First-principles data

Task: estimate the DFT (PBEsol) result for tetragonal aluminum arsenide in P42/mnm (uniaxial strain ε = -1.2% along [110]) (remark: without LO-TO splitting).
Answer: top optical phonon 376 cm-1
Experiment gives unstrained AlAs (zinc blende, F-43m) a highest zone-centre phonon of 363 cm⁻¹ (Raman).

Q: What does r2SCAN-L give for rhombohedral Au2Pb5 in R-3m (under 1 GPa pressure)?
A: The density of states within about 0.2 eV of the Fermi level is 0.532 states/eV per atom.